Crystal & Space group & System & lab value & Theory & Result \\
\hline
NaCl-type cesium bromide & - & - & a = 7.23 Å (β, rock-salt); CsBr (Pm-3m): density = 4.44 g/cm³ (Tl-activated scintillator) & DFT (PBEsol) & crystal density 3.807 g cm⁻³; average nearest-neighbor distance ⟨d$_{NN}$⟩ 3.594 Å; lattice constant a 7.187 Å; avg. NN distance at the Br site (6 neighbors) 3.594 Å \\
Ra$_2$BaUO$_6$ & Fm$\bar{3}$m & - & - & HSE06 hybrid DFT & calculated E$_g$ (direct) 4.02 eV \\
cubic barium chloride & - & - & volume = 32.95 Å³/atom (diffraction) & DFT (PBEsol) & V/N 31.4 Å3/atom \\
Mo4S4SeTe3 & Cm & -0.8% biaxial strain in the (100) plane & - & GLLB-SC & calculated smallest direct gap 0.713 eV \\
K$_3$MoH$_9$ & P6$_3$/mmc & - & - & r2SCAN+rVV10 & calculated energy gap 4.52 eV \\
bismuth telluride (Bi$_2$Te$_3$) & - & 2D sheet, uniaxial Δa/a$_0$ = +3%, with a the shortest lattice vector & - & PET-OMat-S+D3(BJ) (machine-learned potential) & energy relative to the unstrained structure 3.886 meV atom⁻¹; 2D uniaxial stress σ (positive in tension) 1.220 N/m \\
NbSiAs(100) slab & P4/nmm & 10.5-Å-thick slab & - & DFT (PBE) & surface energy 1.82 J/m^2 \\
Hg$_3$(SCN)Cl$_2$ & I4/mmm & - & - & HSE06 hybrid DFT & calculated E$_g$ (direct) 3.64 eV \\